DFT results

In2Ti2O7 (space group #227); HSE06; calculated minimum direct band gap 2.24 eV; calculated Eg^SOC 2.02 eV
titanium oxybromide (TiOBr) (space group #59), cell and atomic positions from r²SCAN+U+rVV10; G0W0@r2SCAN; calculated minimum direct band gap 1.68 eV; vs expt.: band gap = 2.0 eV (single crystal, transmittance edge)
LiMgRhH6 (space group #215); HSE06; calculated minimum direct band gap 4.44 eV; calculated Eg^SOC 3.85 eV
Cs6O2BrCl (space group #146); r2SCAN+rVV10; calculated minimum direct band gap 1.01 eV
Mn3TiO8 (space group R-3m); HSE06; calculated minimum direct band gap 3.31 eV
Tm2V2O7 (space group Fd-3m); r2SCAN+U (remark: 4f levels left out); calculated minimum direct band gap 0.84 eV
BaHoAuTe3 (space group #63); r2SCAN+rVV10 (remark: 4f levels left out); calculated minimum direct band gap 1.10 eV; calculated Eg^SOC 0.65 eV; calculated lowest direct energy gap with spin–orbit effects 0.92 eV
phenacite-type zinc germanate; PBE; calculated minimum direct band gap 1.98 eV; vs expt.: band gap = 4.4 eV (powder, diffuse reflectance)
C18H10Cl8CuF4N2S2 (space group #2); HSE06; calculated minimum direct band gap 3.50 eV
PbBi2TeO8 (space group #65); r2SCAN; calculated minimum direct band gap 0.74 eV; calculated Eg^SOC 0.65 eV
C2H6CsNO4S2 (space group #14); HSE06; calculated minimum direct band gap 7.40 eV; calculated Eg^SOC 7.40 eV
K2LiCoH6 (space group P-3m1); r2SCAN; calculated minimum direct band gap 2.59 eV